Values from experiment

| formula | cell volume V [Å³], experimental |
|---|---|
| NiSb (NiAs type, P63/mmc, 4 atoms per cell) | 69.52 |
| Cr3B7BrO13 (F-43c, 192 atoms per cell, diffraction) | 1787 |
| NdFe4Sb12 (filled skutterudite, Im-3, 34 atoms per cell) | 761 |
| K5YbMo4O16 (C2/c, 104 atoms per cell, diffraction) | 1720 |
| LiMgP (MgAgAs type, F-43m, 12 atoms per cell) | 216.3 |
| Pb2Nb2O7 (cubic pyrochlore, Fd-3m, 88 atoms per cell) | 1160 |
| V5Sb4 (Ti5Te4 type, I4/m, 18 atoms per cell) | 336.8 |
| K (bcc, Im-3m, 2 atoms per cell, 0 K) | 142.6 |
| SiC (P3m1, 20 atoms per cell, diffraction) | 206.8 |
| Ti3Zn2O8 (ordered spinel, P4332, 52 atoms per cell, X-ray diffraction) | 591.6 |
| SrF2 (fluorite, Fm-3m, Z = 4, powder, raw material, X-ray diffraction) | 195.3 |
| NaNO3 (calcite type (NaNO3 structure), hexagonal cell, R-3c, hexagonal axes, Z = 6, 548 K) | 390.9 |
| Co4Nb2O9 (corundum-type trigonal, P-3c1, Z = 2, 300 K, X-ray powder diffraction) | 326.8 |
| Be3Al2Si6O18 (P6/mcc, Z = 2, diffraction) | 673.6 |
| SiC (R3m, hexagonal axes, Z = 15) | 309.7 |
| NH4CuMoS4 (I-4, Z = 2, single crystal, 293 K, single-crystal X-ray diffraction) | 346 |
| EuIr4In2Ge4 (I-42m, 22 atoms per cell) | 415.1 |
| ZrGeO4 (I41/a, 24 atoms per cell, diffraction) | 249.8 |
| BaSe (NaCl (B1) type, Fm-3m, 8 atoms per cell) | 286.1 |
| C16H8Br4I3S12 (P-1, 43 atoms per cell, 293 K, diffraction) | 779.9 |
| ZrH2 (I4/mmm, Z = 2, diffraction) | 54.52 |
| CeInCu2 (Fm-3m, Z = 4, diffraction) | 313.2 |
| Fe23B6 (cubic, Fm-3m, Z = 4) | 1215 |
| LuIr2 (Fd-3m, Z = 8, diffraction) | 414 |